Simulation summary

Calculations on YAl2Si2 (P-3m1) with PET-OMAD-S (machine-learned potential) yield a cell volume per atom of 20 Å³/atom. As measured, YAl2Si2 (P-3m1) has a volume of 20.06 Å³/atom (diffraction). With PET-OMat-S (machine-learned potential), we obtain for CoCuAl3 (P3m1) a lowest ω_opt(Γ) (< 0 if imaginary) of 168.1 cm-1. With r2SCAN+U, we obtain for BaDyFe4O7 (C2) a cell volume per atom of 14 Å³/atom. With QSGW with the vertex, we obtain for HgVO3 (P-1) a fundamental gap from vertex-corrected quasiparticle self-consistent GW of 3.23 eV and an E_g^dir (QSGW + vertex) of 3.54 eV. Calculations on CoFeCl6 (P2/m) with r2SCAN+rVV10 yield a largest site-resolved magnetic moment of 3.95 Bohr magnetons, a magnetisation μ_0M of 0.00 T and an energy change from FM to the most stable non-FM ordering of -7 meV per magnetic atom. With DFT (r2SCAN), we obtain for KFeP (P4/nmm) a volumetric mass density of 2.58 g/cm^3, a cohesive energy per atom of 3.42 eV atom⁻¹ and a DOS(E_F) of 0.55 per eV per atom. With DFT (r2SCAN), we obtain for CsCl-type RhGa an electrical resistivity at 300 K of 13 μΩ cm. Calculations on ordered Mg0.5Zn0.5Se0.5Te0.5 (Pmm2) (+1% isotropic strain within the (001) plane) with WC yield a lowest ω_opt(Γ) (< 0 if imaginary) of 52.76 cm-1.